In experiments on CaTa4O11 (P6322), the band gap is 4.4 eV (powder). At the HSE06 level, CaTa4O11 (space group P6322) shows a calculated widest gap near the Fermi level of 5.161 eV and a calculated gap between filled and empty levels of 5.161 eV.
According to r²SCAN, Ti9NbZn2 (space group P4/mmm) has a resistivity times mean free path along worst axis of 32.4 ×10⁻¹⁶ Ω m².
At the HSE06 level, Si on Ga's site in MgScGaO4 (space group Imma) shows a transition level above valence band (+1/0) of 4.73 eV and a transition level below conduction band (+1/0) of 0.04 eV.
At the r²SCAN+rVV10 with HSE06 band edges level, the Te vacancy (V_Te) in yttrium sesquitelluride (space group R-3m) (6c position, (x, y, z) = (0, 0, 0.22)) (remark: further charges may be stable) shows an emission width at 300 K (electron capture at charge +2) of 0.33 eV.
According to r²SCAN, adelite CaMg(AsO4)(OH) has a bulk modulus of 94 GPa.
According to Boltzmann equation in r²SCAN+U, trirutile Cr2WO6 (remark: without scattering by spins) has a ratio of the best direction's lattice thermal conductivity to the worst's at 300 K by the Boltzmann equation in r2SCAN+U of 1.09, a lattice thermal conductivity in its worst direction at 300 K by the Boltzmann equation in r2SCAN+U of 25.87 W/(m K) and a mean lattice thermal conductivity at 300 K by the Boltzmann equation in r2SCAN+U of 26.63 W/(m K).
According to G0W0@r²SCAN (with r²SCAN's spin-orbit coupling added), CaMgGe (space group Pnma) has a calculated least direct gap by G0W0 with spin-orbit coupling of 0.61 eV and a calculated excess of the least direct gap over the band gap by G0W0 with spin-orbit coupling of 0.12 eV.
At the r²SCAN level, Nb3Sb (space group Pm-3n) shows a vibrational free energy (50 K) of 31 meV/atom, a vibrational free energy (100 K) of 29 meV/atom, a vibrational free energy (200 K) of 12 meV/atom, a vibrational free energy (298 K) of -16 meV/atom, a vibrational free energy (600 K) of -144 meV/atom and a vibrational free energy (1000 K) of -374 meV/atom.
At the r²SCAN+SOC level, YNi4Pt (space group Cmmm) shows an orbital moments (spins along c, Pt) of 0.038 μB and an orbital moments (spins along a, Pt) of 0.049 μB.
According to r²SCAN+rVV10 shifted to the HSE06 gap, ZnC4N4H2S6 (space group Pbcn) has a refractive index at long wavelengths of 2.07, an electronic permittivity of 4.27, a refractive index at 589 nm of 2.17, a birefringence at long wavelengths of 0.359, a birefringence at 589 nm of 0.420 and a Abbe number of 13.
Measurements on ZrSiO4 (I41/amd) find a band gap of 7.1 eV (estimate from synchrotron-excited luminescence spectra). At the HSE06 level, zircon-type ZrSiO4 shows a calculated band gap of 6.5 eV.
In the lab, InGa2N3 (alloy, P63mc) shows an electronic permittivity of 5.48 (film, NIR-UV spectroscopic ellipsometry). According to r²SCAN, InGa2N3 (space group Cc) has a strongest Raman line of 593 cm-1, a strongest Raman line percent of area of 21, a strongest Raman line efficiency of 150 ×10⁻⁹ per cm per sr, a total Raman efficiency of 750 ×10⁻⁹ per cm per sr and a mean electronic permittivity of 6.37.
At the r²SCAN+SOC level, Ni15PdAl4 (space group P4/mmm) shows an orbital moments (spins along a, Pd) of 0.034 μB.
At the r²SCAN level, the (110) surface of Y5Al3C4 (space group P4/mbm) (ending in half a plane of Al over Al) shows a tensile surface stress averaged over directions of 1.8 N/m.
At the r²SCAN level, YbFeOSe (space group P63mc) shows an energy above hull of 161 meV/atom, a cohesive energy of 4.84 eV/atom, a density of 7.52 g/cm³ and a formation energy with spin-orbit coupling of -1.823 eV/atom.
At the r²SCAN level, CaLa2Si2 (space group P4/mbm) shows an interband ε2 (0.5 eV) of 8.6, an interband ε2 (0.75 eV) of 8.9, an interband ε2 (1 eV) of 15, an interband ε2 (1.25 eV) of 17, an interband ε2 (1.5 eV) of 20 and an interband ε2 (2 eV) of 20.
At the r²SCAN level, Ca3Cu4Si4 (space group Immm) shows a states at the Fermi level of 0.38 per eV per atom.
At the HSE06 level, the AgAlGeO4(110) surface (space group I-4) (terminated by O over AgAl, from the bulk band edges) shows a surface ionization energy of 8.2 eV.
According to r²SCAN+rVV10 with HSE06 band edges, ML platinum disulfide supported on molybdenum disilicide (110) (remark: this method failed a lab check: a barrier's change between two contacts, against spectra) has an electron barrier of 1.029 eV and a hole barrier of 1.621 eV.
According to LDA, Mg3BeAl4Si4C9 (space group Cmcm) has a binding energy of a hydrogen-like donor of 11.7 meV, an orbital radius of a hydrogen-like donor of 28.3 Å and a static permittivity that screens a point charge of 22.0.
According to r²SCAN, Ga2AlBP4 (space group R3m) (-2.25% biaxial strain in the (11-20) plane) has a lowest optical phonon at the zone centre (negative if imaginary) of 71.02 cm⁻¹.
According to r²SCAN+U, Sr4Ta3VO12 (space group Im-3m) has a states at Fermi level with spin-orbit coupling of 0.13 per eV per atom.
At the GGA-PBEsol level, PbSi3CGe3 (space group Amm2) shows a lowest optical phonon at the zone centre (negative if imaginary) of 34.27 cm⁻¹.
According to r²SCAN, ScNbRu2 (space group Fm-3m) has an elastic constant (C11) of 391 GPa, an elastic constant (C12) of 117 GPa and an elastic constant (C44) of 80.2 GPa.